DFT-r2SCAN predicts that glassy 77Ta₂O₅-23HfO₂ (mol%) (remark: a learned potential made the glass) has a static dielectric constant of 19.162.

r2SCAN+U gives CaNiFeO(PO₄)₂ (Pnma) an energy above hull of 45 meV/atom and a density of 3.64 g/cm³.

r2SCAN+rVV10 with HSE06 band edges predicts that Fm-3m Co(110) on P3121 GeO2(10-11) (remark: this method failed a lab check: a barrier's change between two metals on one substrate) has an electron barrier of 0.88 eV and a hole barrier of 4.56 eV.

DFT-r2SCAN predicts that the (001) surface plane of titanium gallium antimonide Ti₂GaSb₃ (P-4m2) has an adsorption energy of H by r2SCAN of -0.02 eV, an adsorption energy of OH by r2SCAN of 0.155 eV and an adsorption energy of H less that of OH by r2SCAN of -0.17 eV.

PBEsol+U predicts that Eu₂H₃Cl (P-3m1) has a highest polar longitudinal frequency of 1101 cm-1.

r2SCAN+rVV10 gives C₁₀H₆AgNO₂ (C2/c) a layer spacing in the crystal of 3.17 Å and a shortest contact between layers of 2.10 Å.

r2SCAN with HSE06 band edges predicts that Fe vacancy in NbFeSb (F-43m) (in the growth that favours it most) (remark: further charges may be stable) has a formation energy with Fermi level in mid gap of 1.34 eV.

Experiment gives Cu2V2O7 (Fdd2) an ordered moment of 0.84 μB (for Cu, 5 K, neutron powder diffraction). DFT-HSE06 gives the copper vanadium oxide Cu₂V₂O₇ (C2/m) a sizes of the largest moments within atomic spheres (Cu) of 0.75 μB.